Simulation summary

compound & symmetry & experiment & functional & remark & result \\
\hline
Er$_{2}$PmTl$_{3}$Se$_{6}$ & C2/m & - & HSE06 & 4f levels left out & computed minimum direct band gap 2.10 eV; computed E$_{g}$ (with SOC) 1.65 eV; computed minimum direct band gap with spin-orbit coupling 1.92 eV \\
Bi$_{2}$Pb$_{3}$Te$_{2}$Se$_{4}$ & R$\bar{3}$m & - & r²SCAN+rVV10 & - & computed minimum direct band gap 0.58 eV; computed E$_{g}$ (with SOC) 0.10 eV \\
MgAs$_{2}$O$_{6}$ & C2/c & - & HSE06 & - & computed minimum direct band gap 5.14 eV; computed E$_{g}$ (with SOC) 5.09 eV; mass per unit volume 3.71 g/cm^3; decomposition energy (negative if stable) 38 meV/atom \\
Rb$_{3}$H$_{6}$B & Cmc2$_{1}$ & - & HSE06 & - & computed minimum direct band gap 4.61 eV; computed E$_{g}$ (with SOC) 4.51 eV \\
UCoI$_{6}$ & P$\bar{1}$ & - & r²SCAN+U+rVV10 & - & computed minimum direct band gap 0.89 eV \\
GaMnCe$_{3}$S$_{7}$ & P6$_{3}$ & - & HSE06 & - & computed minimum direct band gap 3.05 eV \\
C$_{11}$H$_{18}$CdO$_{10}$ & P$\bar{1}$ & - & HSE06 & - & computed minimum direct band gap 4.97 eV; computed E$_{g}$ (with SOC) 4.93 eV \\
Na2GaAlO4 & I-4 & - & HSE06 & - & computed minimum direct band gap 5.42 eV; computed E$_{g}$ (with SOC) 5.28 eV \\
NbTeOF$_{7}$ & Cm & - & HSE06 & - & computed minimum direct band gap 5.92 eV; computed E$_{g}$ (with SOC) 5.73 eV \\
OsOF$_{4}$ & P2$_{1}$2$_{1}$2$_{1}$ & - & HSE06 & - & computed minimum direct band gap 2.51 eV; computed E$_{g}$ (with SOC) 2.55 eV; computed minimum direct band gap with spin-orbit coupling 2.55 eV \\
wurtzite-stannite CdCu$_{2}$SiS$_{4}$ & - & band gap = 2.52 eV (powder, UV/Vis/NIR diffuse reflectance), band gap = 2.45 eV (wurtz-stannite, 300 K, indirect), density = 4.2621 g/cm³ (low-temperature, orthorhombic, X-ray density) & HSE06+D3 & - & computed minimum direct band gap 2.49 eV; computed E$_{g}$ (with SOC) 2.49 eV; mass per unit volume 4.41 g/cm^3; decomposition energy (negative if stable) -31 meV/atom \\
Be$_{4}$K$_{10}$O$_{9}$ & P$\bar{1}$ & - & HSE06 & - & computed minimum direct band gap 4.15 eV; computed E$_{g}$ (with SOC) 4.06 eV \\
EuK$_{2}$Si$_{4}$O$_{10}$F & P2$_{1}$/m & - & HSE06 & - & computed minimum direct band gap 4.25 eV \\
SrMn(CO3)2 & P-31c & - & r²SCAN+U & - & computed minimum direct band gap 4.28 eV \\
LiBrF$_{6}$ & C2/m & - & HSE06 & - & computed minimum direct band gap 4.86 eV; computed E$_{g}$ (with SOC) 4.68 eV \\
beta-YF3-type YbF$_{3}$ & - & - & HSE06 & - & computed minimum direct band gap 6.35 eV \\